cubic ReO3 [Pm-3m]; PBEsol with the coupling to phonons; Sommerfeld constant γ: 2.40 mJ/(mol K²); vs observed: Sommerfeld coefficient 2.8 mJ/(mol K²) (below 4 K, by quasi-adiabatic calorimetry, on a single crystal)
rock-salt hafnium nitride [Fm-3m]; PBEsol with the coupling to phonons; Sommerfeld constant γ: 2.43 mJ/(mol K²); vs observed: Sommerfeld coefficient 2.72 mJ/(mol K²) (nearly stoichiometric composition)